Formation energy: calculated and measured

La5Pb3 (P63/mcm)
- calculated, LDA: -0.554 eV/atom
- calculated, PBE: -0.568 eV/atom
- calculated, r2SCAN: -0.749 eV/atom
- calculated, PET-MAD-S 1.6 (machine-learned potential): -0.746 eV/atom
- calculated, PBE+D3(BJ): -0.573 eV/atom
- calculated, revPBE: -0.545 eV/atom
- calculated, r2SCAN+rVV10: -0.742 eV/atom
- measured: -577 kJ/mol, or -0.748 eV/atom (formation enthalpy, 300 K, direct isoperibol calorimetry)
- measured: -575.7 kJ/mol, or -0.7458 eV/atom (formation enthalpy, direct isoperibol calorimetry)

GdFe2 (Fd-3m)
- calculated, PBEsol: -0.066 eV/atom
- measured: -35 kJ/mol, or -0.12 eV per atom (formation enthalpy, at 298 K, by solution calorimetry)
- measured: -34.79 kJ/mol, or -0.1202 eV/atom (formation enthalpy, 298 K, solution calorimetry in molten Al)

D022 TiAl3
- calculated, PET-MAD-S 1.6 (machine-learned potential): -0.441 eV/atom
- calculated, LDA: -0.428 eV/atom
- calculated, r2SCAN: -0.431 eV/atom
- calculated, PBE0: -0.454 eV/atom
- calculated, revPBE: -0.391 eV/atom
- calculated, HSE06: -0.437 eV/atom
- calculated, PBEsol: -0.41 eV/atom
- calculated, PBE: -0.403 eV/atom
- measured: -34 kcal/mol, or -0.369 eV/atom (formation enthalpy)
- measured: -148 kJ/mol, or -0.383 eV per atom (formation enthalpy, at 298 K, by direct reaction calorimetry)
- measured: -35 kcal/mol, or -0.379 eV/atom (formation enthalpy, 298 K)

Cu3SbSe4 (I-42m)
- calculated, r2SCANh: -0.271 eV/atom
- calculated, LDA: -0.157 eV/atom
- calculated, vdW-DF3-opt2: -0.153 eV/atom
- calculated, PBE0: -0.29 eV/atom
- calculated, HSE06: -0.284 eV/atom
- calculated, PBE: -0.181 eV/atom
- calculated, r2SCAN: -0.233 eV/atom
- calculated, PBEsol: -0.154 eV/atom
- measured: -178.6 kJ/mol, or -0.2314 eV/atom (formation enthalpy, 298 K, EMF)
- measured: -178 kJ/mol, or -0.231 eV per atom (formation enthalpy, at 298 K, by electromotive force measurements)

KIO4 (I41/a)
- calculated, MACE-MPA-0 (machine-learned potential): -0.93 eV/atom
- calculated, r2SCAN, corrected for spin-orbit coupling: -0.742 eV/atom
- calculated, HSEsol: -0.674 eV/atom
- calculated, revPBE+D3: -0.702 eV/atom
- calculated, r2SCAN: -0.755 eV/atom
- calculated, HSE06: -0.62 eV/atom
- calculated, PBE0: -0.626 eV/atom
- calculated, rev-vdW-DF2: -0.779 eV/atom
- measured: -467.2 kJ/mol, or -0.807 eV/atom (formation enthalpy, 298 K)
- measured: -467.23 kJ/mol, or -0.80709 eV/atom (formation enthalpy, 298 K)

L12 TmPt3
- calculated, MS2: -1.068 eV/atom
- calculated, HSE06: -1.191 eV/atom
- calculated, BEEF-vdW, with its ensemble's spread: -1.071 eV/atom
- calculated, SevenNet-l3i5 (machine-learned potential): -1.079 eV/atom
- calculated, PBEsol: -1.085 eV/atom
- calculated, r2SCAN: -1.16 eV/atom
- calculated, PBE: -1.063 eV/atom
- calculated, LDA: -1.126 eV/atom
- measured: -364 kJ/mol, or -0.944 eV per atom (formation enthalpy, by direct synthesis calorimetry)
- measured: -364.4 kJ/mol, or -0.9442 eV/atom (formation enthalpy, powder, direct synthesis calorimetry)

realgar (As4S4) (P21/c)
- calculated, optB86b-vdW: -0.146 eV/atom
- calculated, r2SCAN+rVV10: -0.141 eV/atom
- measured: -33.533 kcal/mol, or -0.18177 eV/atom (formation enthalpy, realgar, 298 K)
- measured: -30.9 kJ/mol for AsS, or -0.16 eV/atom (formation enthalpy, realgar, 298.15 K)

Re5Si3 (I4/mcm)
- calculated, r2SCAN: -0.108 eV/atom
- calculated, LDA: -0.123 eV/atom
- measured: -157.3 kJ/mol, or -0.2038 eV/atom (formation enthalpy, tetragonal, 298 K, uncertainty 62.8 kJ/mol)

ZrF4 (C2/c)
- calculated, r2SCAN: -4.039 eV/atom
- measured: -1911 kJ/mol, or -3.961 eV/atom (formation enthalpy, 298 K, fluorine bomb calorimetry)

Bi2SnTe4 (R-3m)
- calculated, r2SCAN: -0.273 eV/atom
- calculated, LDA: -0.248 eV/atom
- calculated, PBE: -0.259 eV/atom
- calculated, r2SCAN+rVV10: -0.276 eV/atom
- calculated, SCAN+rVV10: -0.173 eV/atom
- calculated, vdW-DF-cx: -0.238 eV/atom
- calculated, HSE06: -0.266 eV/atom
- calculated, HSE06+D3: -0.274 eV/atom
- measured: -170.5 kJ/mol, or -0.2524 eV/atom (formation enthalpy, 298 K, EMF)

HgWO4 (C2/c)
- calculated, r2SCAN+D3(BJ): -1.712 eV/atom
- calculated, r2SCAN: -1.705 eV/atom
- calculated, the RPA on formation and cohesion (on r2SCAN's orbitals): -1.64 eV/atom
- calculated, r2SCAN+U: -1.649 eV/atom
- calculated, HSE06: -1.54 eV/atom
- calculated, PBEsol: -1.593 eV/atom
- calculated, PBE: -1.553 eV/atom
- calculated, r2SCAN+rVV10: -1.74 eV/atom
- measured: -937 kJ/mol, or -1.62 eV/atom (formation enthalpy, 298 K)

marcasite-type CuSe2
- calculated, PBE: -0.092 eV/atom
- calculated, PET-OMat-S (machine-learned potential): -0.091 eV/atom
- calculated, r2SCAN+rVV10: -0.147 eV/atom
- calculated, PET-MAD-S 1.6 (machine-learned potential): -0.137 eV/atom
- calculated, PET-OMAD-S (machine-learned potential): -0.114 eV/atom
- calculated, PBEsol: -0.115 eV/atom
- calculated, vdW-DF-cx: -0.105 eV/atom
- calculated, r2SCAN: -0.133 eV/atom
- measured: -43.1 kJ/mol, or -0.149 eV per atom (formation enthalpy, at 298 K, by calorimetry)
- measured: -43.1 kJ/mol, or -0.1489 eV/atom (formation enthalpy, powder, 298.15 K, calorimetry)